First-principles data

HgP2 (Pna21), +1.5% uniaxial strain along [001] | HSE06 hybrid DFT | computed minimum direct band gap: 2.058 eV
ZnSr2BaTe4 (P2/m, #10) | r2SCAN meta-GGA | computed minimum direct band gap: 0.860 eV
GaLiSe2 (P-4m2, #115) | MGGAC | computed minimum direct band gap: 2.601 eV; vs observed: GaLiSe2 (Pna21): band gap = 3.34 eV (single crystal, 298 K)
Sr5Se4Te(100) slab (I4/m, #87), film thickness 19.9 Å | HSE06 hybrid DFT | computed minimum direct band gap: 2.945 eV
GaIn2AlN4 (I-4, #82) | HSE06 hybrid DFT | computed minimum direct band gap: 2.079 eV | median ħω of optical transitions: 7.718 eV
Zr2TiSe3S3 (P1, #1) | HISS | computed minimum direct band gap: 1.943 eV
AlIn6P5As2 (R3m, #160) | HSE12 | computed minimum direct band gap: 1.430 eV
Ag3PS4 (Pmn21, #31) | SCAN+rVV10 | computed minimum direct band gap: 1.408 eV; vs observed: band gap = 2.43 eV (powder, diffuse reflectance)
ZnPb3S4 (P-43m, #215) | HSE06 hybrid DFT | computed minimum direct band gap: 1.934 eV | directional harmonic mean hole mass ⟨1/mh*⟩⁻¹: 0.603 m₀
beta-SeO2 (Pmc21, #26), (001) biaxial strain, ε = +1.6% | TPSS | computed minimum direct band gap: 3.893 eV
CsRb3TeHI (Imm2), +1.5% shear strain between [100] and [010] | DFT (PBEsol) | computed minimum direct band gap: 2.110 eV
Zn3CdS3Te(010) slab (Cm, #8), film thickness 4.0 Å | DFT (PBEsol) | computed minimum direct band gap: 2.791 eV